amorphous zirconium hafnium yttrium titanium oxide (Zr<sub>0.33</sub>Hf<sub>0.27</sub>Y<sub>0.21</sub>Ti<sub>0.19</sub>O<sub>1.895</sub>) was studied in r2SCAN+rVV10 (remark: a learned potential made the glass), where its Cahill–Pohl κ<sub>min</sub> at 300 K equals 1.0 W/mK, its Cahill-Pohl minimum thermal conductivity at high temperature equals 1.2 W/mK, its longitudinal sound velocity v<sub>l</sub> equals 5.46 km s⁻¹ and its S-wave velocity equals 2.86 km s⁻¹.
a trigonal SiTe<sub>2</sub>(01-11)/orthorhombic SrCaSi(101) junction was studied in r2SCAN+rVV10 (remark: this method failed a lab check: work of separation), where its ideal work of separation (W<sub>sep</sub>) equals 1.19 J m⁻².
WMoNiAl intermetallic in F-43m (on the lattice of TaMoNiAl) was studied in PBEsol+SOC, where its DOS within ~0.2 eV of E<sub>F</sub> equals 0.843 states/eV per atom and its maximum spin magnetic moment on a single atom equals 0.001 Bohr magnetons.
Within r2SCAN+rVV10, amorphous Hf54Si32Zr14 oxide (remark: a learned potential made the glass) is found to have a density ρ of 6.636 g/cm^3, an E-modulus of 121.742 GPa, a mean cation coordination number of 5.635, a bond length averaged over all bonds of 2.006 Å and a ΔE<sub>form</sub> of -3.439 eV/atom.
SrB<sub>2</sub>S<sub>4</sub> in P2<sub>1</sub>/c was studied in r²SCAN, where its pressure coefficient dω/dp of the highest optical phonon equals 7.2 cm-1/GPa, its mode gamma of the highest-energy phonon equals 0.45, its lowest mode gamma of vibrations at 50 cm-1 or higher equals 0.09 and its K<sub>0</sub> equals 49 GPa.
the barium tin antimonide Ba<sub>5</sub>Sn<sub>2</sub>Sb<sub>6</sub> in Pbam was studied in r2SCAN+rVV10, where its barium 5p occupation number per atom equals 6.0, its DOS-weighted average of E − E<sub>VBM</sub> over occupied Ba 5p states equals -13.63 eV, its tin 5s occupation number per atom equals 1.4, its DOS-weighted average of E − E<sub>VBM</sub> over occupied Sn 5s states equals -7.84 eV, its tin 5p occupation number per atom equals 2.5 and its antimony 5s occupation number per atom equals 1.8.
Within r2SCAN+rVV10, a hexagonal TaSi<sub>2</sub>(0001)/triclinic Mg<sub>2</sub>V<sub>2</sub>O<sub>7</sub>(001) junction (remark: this method failed a lab check: work of separation) is found to have an ideal work of separation (W<sub>sep</sub>) of 1.23 J m⁻².
Within r²SCAN, monoclinic LiYO<sub>2</sub> in P2<sub>1</sub>/c (at 300 K) is found to have a κ<sub>ph</sub> of 7.1 W/mK, a monoisotopic lattice thermal conductivity of 7.1 W/mK, a κ<sub>ph</sub> with boundary scattering for 100 nm grains of 4.9 W/mK, a lattice thermal diffusivity of 2.8 mm²/s, a volumetric heat capacity at constant volume of 2.51 MJ/(m³ K) and a mode-heat-capacity-weighted average anharmonic linewidth as a percentage of frequency of 2.1.
Within r²SCAN, Sb-121 Mossbauer data on zirconium vanadium antimonide Zr<sub>6</sub>VSb<sub>2</sub> in P-62m is found to have an isomeric shift of Sb referred to InSb of 2.12 mm/s, a Sb quadrupole coupling constant of -0.76 mm/s, a main component V<sub>zz</sub> of the EFG tensor at Sb of 1.74 ×10²¹ V/m² and a η<sub>Q</sub>(Sb) of 0.29.
Within r²SCAN, the scandium ruthenium boride ScRuB<sub>4</sub> in Pbam is found to have a L* of 74, a CIELAB a* (+ red, − green) of -4, a b* (CIELAB color) of 1 and a CIELAB chroma C* of 5.
Sr<sub>2</sub>InSbSe<sub>5</sub> in Cmc2<sub>1</sub> was studied in r2SCAN+rVV10, where its first-neighbor distance r(In–Se) equals 2.54 Å, its first-neighbor distance r(Sb–Se) equals 2.63 Å and its first-neighbor distance r(Sr–Se) equals 3.14 Å.
Zr2TiAuN in P4/mmm (on the lattice of Zr2VAuN) was studied in PBEsol, where its total magnetic moment per atom equals 0.13 μB per atom.
C14H4S12 in P-1 (at 2 GPa) was studied in optB88-vdW, where its calculated E<sub>g</sub>^dir equals 0.909 eV.
Pb3Cd2S5 in I4/mmm (+1.5% biaxial strain in the (100) plane) was studied in r²SCAN, where its calculated E<sub>g</sub>^dir equals 1.003 eV.
Within r2SCAN+U, the calcium nickel oxide CaNi<sub>4</sub>O<sub>8</sub> in R-3m is found to have a gravimetric heat capacity (T = 300 K) of 0.568 J/g·K.
the barium holmium zinc oxide BaHo<sub>2</sub>ZnO<sub>5</sub> in Pnma was studied in BLYP, where its a-axis lattice constant equals 12.512 Å, its unit-cell parameter b equals 5.793 Å and its c-axis lattice parameter equals 7.210 Å. In the lab, it shows a = 12.348, b = 5.715, c = 7.074 Å (diffraction, on the paper's own axes).
Within r2SCAN with HSE06 band edges, the Eu/CdSe(0001) interface (remark: this method failed a lab check: a barrier's change between two contacts on one III–V crystal; this method failed a lab check: a barrier's change between two nitrides or other such compounds on Si or Ge) is found to have an E<sub>c</sub> − E<sub>F</sub> at the interface of -0.469 eV and an E<sub>F</sub> − E<sub>v</sub> at the interface of 1.88 eV.
Within AM05, Ti<sub>4</sub>AgAl<sub>5</sub> intermetallic in P4/mmm (on the lattice of Ni4AgAl5) is found to have a DOS within ~0.2 eV of E<sub>F</sub> of 0.622 states/eV per atom.
the cesium tin selenide Cs<sub>2</sub>SnSe<sub>3</sub> in C2/m was studied in r2SCAN+rVV10, where its density ρ equals 4.37 g/cm^3, its energy relative to competing phases equals -29 meV atom⁻¹ and its atomization energy per atom equals 3.28 eV/atom.
Within rSCAN, HfGeAs in P4/nmm is found to have a formation enthalpy of -0.73 eV/atom.
Within r2SCAN+rVV10, the europium chloride EuCl<sub>3</sub> in P2<sub>1</sub>/m is found to have a mean phonon frequency of 151 cm-1, a Debye characteristic temperature from the first moment of the phonon spectrum of 289 K, a largest phonon band gap of 0 cm-1, a zero-point energy (ZPE) of 28.0 meV atom⁻¹ and a specific heat capacity at constant volume c<sub>V</sub> (T = 298 K) of 0.368 J/g·K.
ordered AlP<sub>0.8</sub>As<sub>0.2</sub> in I-4m2 was studied in SCAN, where its calculated E<sub>g</sub>^dir equals 1.960 eV.
The (110) face of BaMg<sub>9</sub>Ag<sub>2</sub> intermetallic in I4<sub>1</sub>/amd was studied in r²SCAN, where its surface energy per unit area equals 0.82 J m⁻².
K3LuBr6 in R3 was studied in HISS+SOC, where its calculated E<sub>g</sub>^dir equals 6.155 eV.
the potassium tin molybdenum fluoride KSn<sub>2</sub>MoF<sub>8</sub> in P-1 was studied in HSE06, where its calculated band gap equals 3.40 eV.
Within HSE06 with spin-orbit coupling where it matters, averaged at 300 K, over all directions, chalcopyrite BeSnAs2 in I-42d is found to have an average hole effective mass (HSE06) of 0.33 m0.
CaMgPdAg intermetallic in F-43m was studied in r²SCAN, where its first-neighbor distance r(Ca–Ag) equals 2.97 Å, its first-neighbor distance r(Ca–Pd) equals 2.97 Å and its first-neighbor distance r(Mg–Pd) equals 2.97 Å.
KNaSnSi<sub>3</sub>As<sub>6</sub> in C2/c was studied in r²SCAN, where its bulk elastic modulus equals 31 GPa.
Within r²SCAN, the calcium beryllium boride CaBeB<sub>14</sub> in Imma is found to have a ΔE<sub>hull</sub> of 1 meV atom⁻¹, an atomization energy per atom of 6.04 eV/atom and a density ρ of 2.72 g/cm^3.
Within Meep, on r2SCAN, Zr4CuP in P4/mcc is found to have an ER of the wire-grid polarizer (WGP) at 193 nm of 20.7 dB and a TM transmittance of the wire-grid polarizer at 193 nm of 30 %.
Within PBEsol, Nb2Co7 in C2/m (+0.8% biaxial strain in the (100) plane) is found to have an a-axis lattice constant of 4.475 Å, a unit-cell parameter b of 8.024 Å, a c-axis lattice parameter of 6.119 Å, a density ρ of 9.476 g/cm^3, a mean distance to the closest neighbouring atom of 2.356 Å and a shortest Co–neighbor distance in the first coordination shell of 2.238 Å. Experimentally, Nb2Co7 (C2/m) has a = 4.587, b = 8.151, c = 6.222 Å (synchrotron powder X-ray diffraction, on the paper's own axes).
Within r2SCAN+rVV10 with HSE06 band edges, interstitial Cu in alpha-BeI2 in Ibam is found to have an E<sub>ZPL</sub> (hole capture, initial charge -1) of 2.70 eV, a Franck-Condon shift d<sub>FC</sub> for capture of a hole by a center of charge -1 of 0.69 eV, a mean energy of the phonons coupled to hole capture by a centre of charge -1 of 37 meV, a classical hole capture barrier (q = -1) of 1.45 eV, an emission peak energy for radiative hole capture in charge state -1 of 2.01 eV and a full width at half maximum of the emission band at 300 K for hole capture at charge -1 of 0.48 eV.